First-principles data

| formula | symmetry | system | lab value | functional | remark | result |
|---|---|---|---|---|---|---|
| C18H18Br2O10 | P-1 | - | - | r2SCAN+rVV10 shifted to the HSE06 gap | - | refractive index extrapolated to infinite wavelength 1.77; high-frequency dielectric constant 3.15; refractive index at 589 nm 1.83; static electronic birefringence 0.478; birefringence (λ = 589 nm) 0.561; Vd 17 |
| Sn3GeS4 | Pm | - | - | r2SCAN+rVV10 | - | electron occupation of the 5s subshell per tin atom 1.8; centroid of the occupied Sn 5s PDOS (E_VBM = 0) -5.79 eV; electron occupation of the 5p subshell per tin atom 1.8; electron occupation of the 4s subshell per germanium atom 1.8; centroid of the occupied Ge 4s PDOS (E_VBM = 0) -7.10 eV; electron occupation of the 4p subshell per germanium atom 2.0 |
| antifluorite Mg2Ge | Fm-3m | - | shear modulus 46.8 GPa (Voigt average from measured stiffnesses), C11 118 GPa (single crystal, 298 K, adiabatic), C12 23 GPa (sound velocities) | RPBE | - | shear modulus of a randomly oriented polycrystal 40.6 GPa; Young's modulus of a randomly oriented polycrystal 94.6 GPa; Poisson's ratio (polycrystalline average) 0.164; C11 103 GPa; C12 18.9 GPa; C13 18.9 GPa |
| C12H18BBrN3P | P-1 | - | - | r2SCAN+rVV10 | - | principal component of the electric field gradient at the boron site 0.95 ×10²¹ V/m²; asymmetry parameter of the electric field gradient at B 0.15; size of the B NMR quadrupolar coupling CQ 0.929 MHz; highest ν_NQR(B) 0.466 MHz; principal component of the electric field gradient at the phosphorus site -8.25 ×10²¹ V/m²; asymmetry parameter of the electric field gradient at P 0.46 |
| Cs4IrO5 | I4 | - | - | r2SCAN | - | electron effective mass mn* (density of states) 3.6 m0; effective density of states at the conduction band edge at 300 K 1.7e+20 cm⁻³; energy offset of the next same-spin conduction band 0.03 eV; hole effective mass mp* 31 m0; m*_DOS,h 18 m0; effective density of states in the valence band at 300 K 2e+21 cm⁻³ |
| zinc-blende SiGe | F-43m | Sb on Si's site next to a vacancy of Si, an ordered alloy | - | HSE06 | Sb_Si–v_Si(0) can rearrange into a lower defect; Sb_Si–v_Si(-1) can rearrange into a lower defect; Sb_Si–v_Si can rearrange into a lower defect | (-/0) defect level above the top of the valence band 0.52 eV; (-/0) defect level below the bottom of the conduction band 0.58 eV |
| Sc2Ni2Zn | Immm | -1.5% equibiaxial strain in (010) | - | PBEsol | - | mean atomic volume 15.1 Å3/atom |
| Zr3RhO | Cmcm | - | - | r2SCAN | - | elastic constant C11 267 GPa; elastic constant C12 127 GPa; elastic constant C13 117 GPa; elastic constant C22 245 GPa; elastic constant C23 113 GPa; elastic constant C33 274 GPa |
| Ti5Ge3O | P6_3/mcm | - | - | r2SCAN | - | orientation-averaged linear CTE (100 K) 5.0 ppm/K; orientation-averaged linear CTE (200 K) 8.8 ppm/K; orientation-averaged linear CTE (300 K) 10.1 ppm/K; orientation-averaged linear CTE (400 K) 10.7 ppm/K; orientation-averaged linear CTE (500 K) 11.0 ppm/K; orientation-averaged linear CTE (700 K) 11.3 ppm/K |
| NpIr2Si2 | P4/nmm | - | - | r2SCAN | - | D(EF) 0.49 per eV per atom |
| Cu(111) contact to ZnGeP2(110) | - | - | - | r2SCAN+rVV10 with HSE06 band edges | this method failed a lab check: a barrier's change between two metals on one substrate | n-type SBH 1.02 eV; p-type SBH 0.845 eV |
| Rb3KMo2O8 | P-3m1 | - | - | r2SCAN | - | principal component of the electric field gradient at the potassium site -2.58 ×10²¹ V/m²; asymmetry parameter of the electric field gradient at K 0.00; size of the K NMR quadrupolar coupling CQ 3.77 MHz; highest ν_NQR(K) 1.88 MHz; principal component of the electric field gradient at the molybdenum site -3.92 ×10²¹ V/m²; asymmetry parameter of the electric field gradient at Mo 0.00 |
| Ag2NiScF7 | Imm2 | - | - | r2SCAN+U | - | calculated density 4.94 g/cm^3 |
| MgCd4Se5 | I-4 | - | - | r2SCAN+rVV10 | - | phonon free energy at 50 K 24 meV atom⁻¹; phonon free energy at 100 K 18 meV atom⁻¹; phonon free energy at 200 K -8 meV atom⁻¹; phonon free energy at 298 K -46 meV atom⁻¹; phonon free energy at 600 K -203 meV atom⁻¹; phonon free energy at 1000 K -471 meV atom⁻¹ |
| ScAgPtO4 | Imma | neutral O vacancy (next to 1 Ag, 2 Pt and 1 Sc), 28-atom cell, from the pure elements | - | LDA | doubtful: it includes the strain energy of another functional's geometry | E_form 2.96 eV |
| Zr6RuCu5 | Cmmm | - | - | r2SCAN | - | average partial charge on zirconium by Bader partitioning 1.33 e; average partial charge on ruthenium by Bader partitioning -1.95 e; average partial charge on copper by Bader partitioning -1.20 e |
| Sr2GaSbO6 | I4/m | F on O's site, site 4e at 0 0 0.25 | - | HSE06 | - | (0/+) defect level above the top of the valence band 3.22 eV; (0/+) defect level below the bottom of the conduction band 0.01 eV |
| LaNiAl | C2/m | under +2.25% shear between [010] and [100] | - | HSE06 | - | density of states within about 0.2 eV of the Fermi energy 0.378 states/eV per atom; E(ε) − E(0) 1.747 meV atom⁻¹; shear stress σs 1.191 GPa |
| Mg3Ag | P6_3cm | - | - | r2SCAN | - | optical dielectric constant (real part, 633 nm) -24; imaginary part of the dielectric function at 633 nm 25 |
| Lu3NiRhIn4 | P-6 | (10-10)-oriented surface, non-spin-polarized | - | r2SCAN+rVV10 | - | E_surf 1.47 J m-2 |
| Mg6AgGa | I4/mmm | - | - | SevenNet-0 (machine-learned potential) | - | heat of formation -0.09 eV/atom |
| mcconnellite (CuCrO2) | - | - | smallest direct gap 3.24 eV (powder, 295 K, diffuse reflectance) | rev-vdW-DF2 | - | calculated smallest direct band-gap energy Eg,dir 1.57 eV |
| ZnMn2GaO6 | P1 | - | - | r2SCAN+U | may be too low, without LO-TO splitting | frequency of the highest phonon mode 680 cm^-1 |
| BaAl2Te4 | Cccm | - | - | r2SCAN+rVV10 | - | energy separation ΔE to the next valence band 0.00 eV |
| InAl2P2As | I-4m2 | -4.5% equibiaxial strain in (110) | - | SG4 | - | E(ε) − E(0) 32.87 meV atom⁻¹; direction-averaged in-plane stress σip (positive for tension) -5.404 GPa |
| CsLiGd2O4 | Cmcm | - | - | r2SCAN | - | energy above hull (E_hull) 0.0 meV atom⁻¹; cohesive energy 5.66 eV/atom; calculated density 6.82 g/cm^3 |
| CsK2BiF6 | R3 | on the lattice of CsRb2BiF6 | - | HSE06 | - | calculated minimum direct band gap 6.190 eV |
| Gd2MnAl4Si2 | I4/mmm | - | - | r2SCAN | the magnetic order is undecided | maximum on-site magnetic moment 7.16 μ_B; magnetisation μ0M 0.87 T; absolute value of the spin polarization at EF 13 %; energy by which FM order is favored over the best competing order -33 meV per magnetic atom |
| Hf3Fe6H8 | I4_1/a | - | - | r2SCAN | - | maximum on-site magnetic moment 2.59 μ_B; magnetisation μ0M 1.26 T; absolute value of the spin polarization at EF 11 %; energy by which FM order is favored over the best competing order 110 meV per magnetic atom |
| CsAg5Te3 | P42/mnm | I on Te's site, site 4f at 0.4 0.4 0 | - | r2SCAN+rVV10 with HSE06 band edges | - | (0/+) defect level above the top of the valence band 0.51 eV; (0/+) defect level below the bottom of the conduction band 0.01 eV |
| Y2SiAt2 | R-3m | - | - | r2SCAN+rVV10 | - | electron effective mass mn* (density of states) 1.7 m0; effective density of states at the conduction band edge at 300 K 5.4e+19 cm⁻³; energy separation between the two lowest conduction bands 2.49 eV; hole effective mass mp* 0.73 m0; m*_DOS,h 1.5 m0; effective density of states in the valence band at 300 K 4.6e+19 cm⁻³ |
| m-HfO2 | - | W_Hf-C_O pair | - | r2SCAN | the host may rearrange around C_O–W_Hf(+7); C_O–W_Hf(+7) may not be converged; C_O–W_Hf can rearrange into a lower defect | metastable (6+/7+) defect level above the top of the valence band 0.66 eV |